Compound & Symmetry & Case & Method & Remark & Theoretical band gap [eV] & measured \\
\hline
BaSrTiS$_{4}$ & I4mm, no. 107 & fixed BaSrZrS$_{4}$ cell & HSE06 & - & 0.75 & - \\
InGa$_{5}$P$_{2}$Sb$_{4}$ & P3m1, no. 156 & +1.5% equibiaxial strain in (0001), other strain components zero & LAK & - & 0.00 & - \\
NaMn2MoF8 & Cmmm & - & HSE06 & - & 4.42 & - \\
molybdenum mononitride & P6$_{3}$/mmc, no. 194 & (11$\bar{2}$0) biaxial strain, ε = -1.5% & HSE06 & - & 0.00 & unstrained MoN (phase not stated): band gap 0 eV (a metal, no gap) \\
AmPN$_{3}$ & C222$_{1}$, no. 20 & - & HSE06 & - & 1.06 & - \\
monoclinic Na4P4O12·4H2O & P21/c & - & r2SCAN & - & 6.01 & - \\
Pb4CdSTe4 & R3m & - & HSE06 & - & 0.86 & - \\
silver fluorosilicate & C2/m, no. 12 & - & HSE06 & - & 4.52 & - \\
SrZnO2 & R-3m & +2% biaxial strain in the (10-10) plane & r2SCAN & - & 2.72 & SrZnO2 (Pnma): band gap 3.95 eV (nanostructure, optical absorption edge) \\
LaCuSe$_{2}$ & C2/m, no. 12 & - & SCAN0 & - & 3.11 & - \\
ordered K$_{0.5}$Li$_{0.5}$YSe$_{2}$ & Cmcm, no. 63 & - & HSE06 & - & 2.31 & - \\
HfSn$_{2}$S$_{5}$Se & Cm, no. 8 & [001] axis strained uniaxially by -1.5% & GW (G₀W₀@PBE) & - & 1.35 & - \\
H2SO4 & C2/c & at 1.5 GPa & DD-r2SCANH & - & 11.35 & - \\
UWC$_{2}$(001) slab & Pnma, no. 62 & slab thickness = 16.5 Å & SG4 & - & 0.00 & - \\
Mn4ZnGaC2 & P-6m2 & - & r2SCAN & - & 0.00 & - \\
Rb$_{2}$Nb$_{5}$O$_{8}$ & P4/mmm, no. 123 & - & r2SCAN & - & 0.00 & - \\
Bi2CdS4 & C2/m & on the r2SCAN+rVV10 structure & r2SCAN0 & - & 2.80 & - \\
tripotassium hexafluoronickelate & I4/m, no. 87 & - & HSE06 & - & 3.30 & - \\
strontium tellurate & I4$_{1}$/a, no. 88 & - & HSE06 & - & 4.34 & - \\
Rh$_{2}$AgGe & Fm$\bar{3}$m, no. 225 & - & SCAN & - & 0.00 & - \\
Na2TmSbSe4 & P2/m & - & HSE06 & 4f levels left out & 1.75 & - \\
CoCu$_{5}$ & P2/m, no. 10 & - & PBEsol & - & 0.00 & - \\
Sr2RhPdBi4 & Amm2 & - & r2SCAN+rVV10 & - & 0.00 & - \\
TiPoO4 & Cc & - & r2SCANh & - & 3.57 & - \\
aluminium nitride & F$\bar{4}$3m, no. 216 & strained +3.6% in shear between [001] and [110] & BEEF-vdW & - & 3.39 & unstrained AlN (zinc blende, F-43m): band gap 5.34 eV (indirect) \\
SrMg$_{2}$CuIn & I4mm, no. 107 & - & vdW-DF-cx & - & 0.00 & - \\
La$_{2}$UN$_{4}$ & Pbam, no. 55 & - & HSE06 & - & 2.24 & - \\
Au$_{4}$GeBi$_{2}$S & I$\bar{4}$2m, no. 121 & fixed In$_{4}$GeBi$_{2}$S cell & HSE06 & - & 0.00 & - \\
BaCu2SnS4 & I222 & at 1 GPa & GLLB-SC & - & 2.35 & BaCu2SnS4 (trigonal, P31) at ambient pressure: band gap 1.88 eV \\
C$_{18}$H$_{16}$Cl$_{2}$N$_{4}$O$_{2}$S$_{2}$ & P$\bar{1}$, no. 2 & - & HSE06+D3 & - & 3.56 & - \\
ZrFe4Au & F-43m & -0.5% biaxial strain in the (001) plane & HISS & - & 0.00 & - \\
ZnGa$_{2}$GeN$_{4}$ & Pmm2, no. 25 & - & HSE12 & - & 2.18 & ZnGa2GeN4 (alloy, P63mc): band gap 3.02 eV \\